Compound & Symmetry & Theory & Result & measured \\
\hline
NaCdVO4 & Cmcm & DFT (PBE) & volume per atom 13.9 Å3/atom & volume 13.19 Å³/atom (diffraction) \\
rocksalt NaCl & Fm$\bar{3}$m & DFT (PBE) & theoretical direct band gap 4.99 eV & band gap 9.0 eV (approximate value) \\